Reported measurements

Experiments find that SrEr2O4 (CaFe2O4-type orthorhombic, Pnma, Z = 4, 15 K, Pnam setting, neutron powder diffraction) has a volume of the unit cell of 401.8 Å³.
Experiment gives Eu2CN2Cl2 (C2/m, Z = 2, diffraction) a volume of the unit cell of 291 Å³.
Experiment gives SbPt (P63/mmc, Z = 2, diffraction) a volume of the unit cell of 80.41 Å³.
Experiment gives Cs3Sb2I9 (P-3m1, 14 atoms per cell, X-ray diffraction) a volume of the unit cell of 644.5 Å³.
Experiment gives Cu3SbS4 (tetragonal famatinite, I-42m, Z = 2, ceramic, 300 K, powder XRD) a volume of the unit cell of 312 Å³.
Experiment gives NaFeF3 (Cmcm, Z = 4, 300 K, diffraction) a volume of the unit cell of 238.9 Å³.
Experiment gives C12H12Cu3N8 (P-1, 35 atoms per cell, 123 K, diffraction) a volume of the unit cell of 359.7 Å³.
Experiments find that Zn(HO)2 (P-3m1, 5 atoms per cell, powder, X-ray diffraction) has a volume of the unit cell of 41.65 Å³.